Benchmark for cubic diamond (C)

Hole mobility at 300 K: experiment: 1600 cm²/(V s) (diamond, natural diamond) | calculated: PBEsol on HSE06 bands+SOC 2588 cm²/(V s)
Entropy at 300 K: experiment: 0.568 cal/(mol K) (standard entropy, diamond, 298 K); 2.377 J/(mol K) (standard entropy, diamond, 298 K); 2.4 J/(mol K) (standard entropy, 298.15 K, evaluated table of thermochemical data) | calculated: LDA 2.262 J/(K mol C); PET-OMAD-S (machine-learned potential) 2.474 J/(K mol C); r2SCAN 2.239 J/(K mol C); PBEsol 2.351 J/(K mol C); PBE 2.423 J/(K mol C)
Electron mobility at 300 K: experiment: 1800 cm²/(V s) (diamond II); 1893 cm²/(V s) (diamond); 2750 cm²/(V s) (295 K, drift mobility, time of flight) | calculated: PBEsol on HSE06 bands+SOC 1857 cm²/(V s)